Computed values

compound	space group	case	functional	volume [Å^3/atom]	measured
Li2CaGeO4	I-42m	under biaxial strain of +3% in the (001) plane	DFT (r2SCAN)	11.1	unstrained Li2CaGeO4 (I-42m): volume 10.89 Å³/atom (diffraction)